Values from experiment

## EuCd2P2 (P-3m1, below 10.9 K, from the magnetic susceptibility, on a single crystal)
Measured results
direction of the moments: in the basal plane

## Sr2CuO3 (Immm, parallel to the Cu–O chains, by neutron diffraction, on a single crystal)
Measured results
direction of the moments: along the 3.9 Å axis